{"formula": "hexagonal TlCuTe", "sg": "P-6m2", "xc": "r2SCAN+rVV10", "unscreened Drude plasma frequency ħω_p [eV]": 1.81, "lowest unscreened intraband plasma energy over electric-field directions [eV]": 1.37, "position of the lowest plasmon resonance [eV]": 12.15, "absorptance averaged over the solar spectrum in the opaque limit [%]": 64, "daylight transmission at 10 nm thickness [%]": 34, "width of the photon-energy range with hyperbolic dispersion [eV]": 0.04}
{"formula": "monoclinic ZnPdGaO4", "sg": "C2/m", "xc": "r2SCAN", "nearest-neighbour bond length d(Ga–O) [angstrom]": 1.91, "nearest-neighbour bond length d(Zn–O) [angstrom]": 1.92, "nearest-neighbour bond length d(Pd–O) [angstrom]": 2.03}
{"formula": "TiRuNi2", "sg": "P4/mmm", "xc": "r2SCAN", "computed energy band gap [eV]": 0.00}
{"formula": "NdN", "sg": "Fm-3m", "xc": "r2SCAN", "nearest-neighbour bond length d(Nd–N) [angstrom]": 2.58}
{"formula": "Cu3Au-type Ni3In", "case": "+2% uniaxial strain along [110], other dimensions held", "xc": "PBEsol+DMFT", "largest persistent d-electron local moment in the paramagnet [Bohr magnetons]": 0.217, "max. d-shell μ_inst [Bohr magnetons]": 1.006, "mass enhancement m*/m": 1.949}
{"formula": "tetragonal V5Ga4", "sg": "I4/mmm", "xc": "r2SCAN", "computed energy band gap [eV]": 0.00}
{"formula": "orthorhombic Ca4MgS5", "sg": "Immm", "case": "conduction electrons", "xc": "r2SCAN + SOC", "S (300 K, doping 1e+18 cm⁻³) [μV K⁻¹]": -507, "S (300 K, doping 1e+19 cm⁻³) [μV K⁻¹]": -311, "S (300 K, doping 1e+20 cm⁻³) [μV K⁻¹]": -133, "S (300 K, doping 1e+21 cm⁻³) [μV K⁻¹]": -35}
{"formula": "orthorhombic RaAg2Au4", "sg": "Pmn2_1", "xc": "r2SCAN", "net magnetization [μ_B/atom]": 0.00}
{"formula": "tetragonal RuRh3Zn2", "sg": "P4/mmm", "xc": "r2SCAN", "computed energy band gap [eV]": 0.00}
{"formula": "orthorhombic Y2MgSn2", "sg": "Immm", "xc": "r2SCAN", "net magnetization [μ_B/atom]": 0.24}
{"formula": "monoclinic C14H14O2S", "sg": "Pc", "xc": "r2SCAN+rVV10", "CBM effective mass [m0]": 8.40}
{"formula": "orthorhombic NiPaU2S5", "sg": "Cmc2_1", "xc": "r2SCAN", "principal component of the electric field gradient at the nickel site [×10²¹ V/m²]": 3.80, "EFG asymmetry (Ni)": 0.27, "Ni quadrupolar coupling constant CQ (absolute value) [MHz]": 14.9, "highest Ni NQR frequency [MHz]": 7.54}
{"formula": "triclinic GaS2", "sg": "P-1", "xc": "HSE06", "E_f [eV atom⁻¹]": -0.55}
{"formula": "trigonal PdAl6Ge2", "sg": "P31m", "case": "neutral interstitial hydrogen, 27-atom cell, from the pure elements", "xc": "WC", "remark": "doubtful: it includes the strain energy of another functional's geometry", "formation energy E_f [eV]": 0.42}
{"formula": "orthorhombic zinc silicon nitride", "case": "no spin", "xc": "r2SCAN", "computed energy band gap [eV]": 3.87}
{"formula": "B1 lithium bromide", "xc": "MS2", "C33 [GPa]": 53.3, "C44 [GPa]": 22.3, "C66 [GPa]": 22.3, "observed": "C44 18.85 GPa (NaCl type, single crystal, 300 K, adiabatic)"}
{"formula": "triclinic C10H13Cl2NO4", "sg": "P-1", "xc": "r2SCAN + SOC", "spin-splitting energy ΔE (VB) [meV]": 0.00, "VB spin-splitting coefficient α [eV Å]": 0.00, "conduction band spin-splitting energy [meV]": 0.00, "k-linear conduction-band spin-splitting coefficient [eV Å]": 0.00}
{"formula": "monoclinic NiBi3", "sg": "P2_1/m", "xc": "r2SCAN+rVV10", "E_f [eV atom⁻¹]": 0.07, "observed": "NiBi3 (Pnma): formation enthalpy -8.001 kJ/mol (298.15 K, solution calorimetry in liquid Bi)"}
{"formula": "BN", "case": "Pt migration by the interstitial mechanism, zinc-blende, charge 0", "xc": "HSE06", "remark": "this method missed its lab check", "3D migration barrier [eV]": 4.15}
{"formula": "hexagonal CsRbLa2O4", "sg": "P-6m2", "case": "-3% uniaxial strain along [1-100]", "xc": "DD-RSH-CAM", "computed min. direct gap [eV]": 5.561, "median energy of optical transitions [eV]": 11.58}
{"formula": "tetragonal Sr2FeHfO6", "sg": "P4/mmm", "xc": "HSE06", "computed energy band gap [eV]": 0.00}
{"formula": "orthorhombic Ca2GeSe4", "sg": "Pnma", "xc": "r2SCAN", "net magnetization [μ_B/atom]": 0.00}
{"formula": "rhombohedral CrSiSe3", "sg": "R-3", "case": "at 600 K", "xc": "r2SCAN+rVV10", "median group velocity of heat-carrying phonons along the direction of lowest thermal conductivity [km/s]": 1.5, "κ-weighted median phonon lifetime for transport along the least conductive direction [ps]": 34}
{"formula": "hexagonal CaCo6Sb4", "sg": "P-6m2", "xc": "r2SCAN", "average Ca Bader charge [e]": 1.35, "average Co Bader charge [e]": -0.04, "average Sb Bader charge [e]": -0.28}
{"formula": "CsCl-type LiPb", "xc": "r2SCAN", "interband imaginary permittivity ε″ at 0.5 eV": 58, "interband imaginary permittivity ε″ at 0.75 eV": 13, "interband imaginary permittivity ε″ at 1 eV": 5.0, "interband imaginary permittivity ε″ at 1.25 eV": 2.6, "interband imaginary permittivity ε″ at 1.5 eV": 1.5, "interband imaginary permittivity ε″ at 2 eV": 0.72}
{"formula": "FrKI2", "sg": "R-3m", "xc": "r2SCAN+rVV10", "me* (∥ ab) [m0]": 0.34, "electron effective mass me* along the c direction [m0]": 0.33}
{"formula": "orthorhombic BaZn2O3", "sg": "Immm", "xc": "HSE06", "average volume per atom [Å³ per atom]": 13.3}
{"formula": "tetragonal CaLaZn", "sg": "I4mm", "case": "(110) surface plane, 7.6 Å film", "xc": "SG4", "computed energy band gap [eV]": 0.00}
{"formula": "CaPdAgSi2", "sg": "I-4m2", "xc": "PET-OMat-S (machine-learned potential)", "remark": "without LO-TO splitting", "highest optical phonon frequency at Γ [cm-1]": 408}
{"formula": "rhombohedral KPrO2", "sg": "R-3m", "xc": "r2SCAN", "electron density-of-states effective mass [m0]": 1.6, "effective DOS Nc (T = 300 K) [per cm³]": 4.9e+19, "gap to the next-higher conduction band [eV]": 2.15, "effective mass of holes [m0]": 2.8, "density-of-states mass md* for holes [m0]": 8.1, "valence-band effective DOS at 300 K [per cm³]": 5.8e+20}
{"formula": "hexagonal Sc3Co2NiSn3", "sg": "P-62m", "case": "Mössbauer signal from 119Sn nuclei", "xc": "r2SCAN", "isomeric shift of Sn referred to CaSnO3 or SnO2 [mm/s]": 1.65, "Sn quadrupole splitting [mm/s]": -1.21, "principal component of the electric field gradient at the tin site [×10²¹ V/m²]": 13.2, "EFG asymmetry (Sn)": 0.81}
{"formula": "orthorhombic CaZrO3", "sg": "Pnma", "case": "La on Ca's site, in the growth that favours it most", "xc": "r2SCAN with HSE06 band edges", "remark": "further charges may be stable", "formation energy at the VBM for charge state +1 [eV]": -4.60}